* Pb3Bi2S6 [Cmcm]: GGA-PBE volume per atom 26.7 A^3/atom [expt.: volume = 25.89 Å³/atom (diffraction)]
* CaMg₅(CO₃)(PO₄)₃(OH) [#2]: r²SCAN+rVV10 distance between the nearest hydrogen and oxygen atoms 0.97 Å, distance between the nearest carbon and oxygen atoms 1.28 Å, distance between the nearest phosphorus and oxygen atoms 1.53 Å, distance between the nearest magnesium and oxygen atoms 1.99 Å, distance between the nearest calcium and oxygen atoms 2.30 Å
* Zr₃RhPt₂In₂Al [#38]: r²SCAN real relative permittivity (n² − k²) at 633 nm 11, imaginary permittivity ε″ at 633 nm 25
* Sc₅SnBi₄ [#87]: r²SCAN+rVV10 DOS at the Fermi level 0.25 per eV per atom